formula, space group, system, theory, remark, result, observed
monoclinic InN3ScY, C2/m, -, GGA-PBEsol, -, static k value 54, -
tetragonal Cu2MgS4Si, I-4, -, r²SCAN, -, density ρ 3.43 g/cm3; cohesive energy E_c 4.08 eV per atom, "Cu2MgS4Si (orthorhombic, Pmn21): density 3.392 g/cm³ (from X-ray cell)"
tetragonal B2CrO6, I-42m, -, HSE, -, calculated E_g 2.6 eV, -
orthorhombic CuORb, Cmcm, -, r²SCAN, -, total magnetic moment per atom 0.0 μ_B/atom, -
tetragonal CdCl4K2, I4/mmm, -, GGA-PBEsol, -, CBM effective mass 0.49 mₑ, -
cubic mercuric fluoride, -, 6 GPa, GGA-PBEsol, without LO-TO splitting, highest optical phonon frequency at Γ 265 cm^-1, -
trigonal Al6As5P, P31m, "(10-10) slab, 18.1 Å thick film", AM05, -, valence band maximum below the vacuum level 5.3 eV, -
monoclinic B2F7Na, C2/c, -, r²SCAN+rVV10, -, volume per atom 13 Å^3/atom, -
trigonal As2Ga2InP, P3m1, "(11-20) slab, 8.2 Å thick film", PBE0, -, surface electron affinity (EA) 3.3 eV, -
Li7Zn5Sc3S13, P3m1, -, r²SCAN, -, density ρ 3.05 g/cm3; energy above the lowest-energy combination of other phases 43 meV/atom; cohesive energy E_c 3.96 eV per atom, -
orthorhombic Pm3Se2Sn, Immm, -, "PBEsol, harmonic", -, "highest phonon frequency calculated with PBEsol 186 cm^-1; PBEsol minimum phonon frequency ω_min (negative if imaginary, otherwise set to 0) 0 cm^-1; lowest Γ-point optical phonon frequency (PBEsol, negative if imaginary) 66 cm^-1; average Sn vibrational frequency (PBEsol) 128 cm^-1; one-dimensional root mean square displacement of tin atoms at 298 K (PBEsol) 0.083 Å; one-dimensional root mean square displacement of tin atoms at 0 K (PBEsol) 0.0362 Å", -
tetragonal BaNiO6PoSr, I-4, -, r²SCAN+U, -, density ρ 7.14 g/cm3, -
tetragonal Ir4Mn2P, I4/mmm, -, r²SCAN, -, volume per atom 14 Å^3/atom, -
zinc-blende aluminum phosphide, F-43m, -, GGA-PBE, -, hole effective mass m_h* harmonically averaged over directions 0.347 mₑ, -
Nb6Mn6Ge, R-3m, -, GGA-PBE, -, heat of formation -0.1 eV per atom, -
rhombohedral Ge3Rh2Te3, R-3, -, r²SCAN+rVV10, -, total magnetic moment per atom 0.0 μ_B/atom, -
tetragonal Cs4F13Ti3, I-4m2, -, r²SCAN+U, the magnetic order is undecided, total magnetic moment per atom 0.1 μ_B/atom, -
HfTaSi, Ima2, -, GGA-PBEsol, -, lowest ω_opt(Γ) (< 0 if imaginary) 109.7 cm^-1; dimensionless electron–phonon coupling λ_el-ph 0.375; mean free path l_e of conduction electrons at room temperature 5.269 nm, -
monoclinic Ni3S2Th2, P21/m, -, r²SCAN, -, total magnetic moment per atom 0.0 μ_B/atom, -
zinc-blende aluminum arsenide, -, uniaxially strained by +1.5% along [110], GGA-PBEsol, -, bulk modulus B_0 70 GPa, unstrained AlAs (F-43m): bulk modulus 77.2 GPa
tetragonal O4Sr2Ta, I4/mmm, -, r²SCAN+rVV10, -, density ρ 6.91 g/cm3; energy above the lowest-energy combination of other phases 82 meV/atom; cohesive energy E_c 6.50 eV per atom; Fermi-level density of states 0.27 per eV per atom, -
trigonal Cd2P2Sr, P-3m1, -, GGA-PBEsol, -, density ρ 5.354 g/cm3; mean nearest-neighbour (NN) spacing 2.714 Å; cell parameter a 4.317 Å; lattice constant c 7.194 Å; Sr-site bond length averaged over the 6 nearest neighbours 3.083 Å, "a = 4.338 Å (powder, Guinier X-ray diffraction)"
Ta3AlC, Pm-3m, -, r²SCAN, -, heat of formation -0.2 eV per atom, -
orthorhombic AuLi3Na2S3, Cccm, -, r²SCAN, -, volume per atom 19 Å^3/atom, -